Task: estimate the HSE result for SrSb2O4 [No. 15].
Answer: calculated E_gap 2.54 eV

Q: What does HSE give for GeI2 (germanium diiodide) [No. 186]?
A: The calculated E_gap is 2.59 eV.
Experiment gives GeI2 (P-3m1) a band gap of 2.59 eV (optical measurement).

Q: What does HSE give for BaGeP2Se6 [P21]?
A: The calculated E_gap is 2.82 eV.

Q: What does r²SCAN give for GaAlN2 [No. 156]?
A: The calculated E_gap is 3.40 eV.

Q: What does HSE06@PBE give for the (001) face of HT-clinoenstatite magnesium metasilicate (slab thickness = 9.8 Å)?
A: The calculated E_gap is 4.97 eV.
Experimentally, bulk MgSiO3 (enstatite, Pbca) has a band gap of 8.8 eV (300 K, normal-incidence specular reflectance).

Task: estimate the GGA-PBE result for PbCdSeTe [No. 160].
Answer: calculated E_gap 0.15 eV

Task: estimate the PBE0@PBE result for In4Se3S [No. 156].
Answer: calculated E_gap 1.83 eV

Task: estimate the r²SCAN result for Hf2CN [No. 227].
Answer: calculated E_gap 0.00 eV

Q: What does GGA-PBE give for ScAlN2 [No. 115] ((001) plane strained biaxially by -0.8%)?
A: The calculated E_gap is 2.17 eV.

Task: estimate the GGA-PBEsol result for NaCl-type yttrium monosulfide (pressure: 0.5 GPa).
Answer: calculated E_gap 0.00 eV
As measured, YS (Fm-3m) at ambient pressure has a band gap of 0 eV (a metal, no gap).

Q: What does GW (G0W0 from PBE) give for zinc-blende AlP [F-43m] (-1% biaxial strain in the (001) plane)?
A: The calculated E_gap is 2.23 eV.
Experiment gives unstrained AlP (F-43m) a band gap of 2.45 eV (300 K).

Task: estimate the HSE result for KGaSn2Se6 [P1].
Answer: calculated E_gap 1.98 eV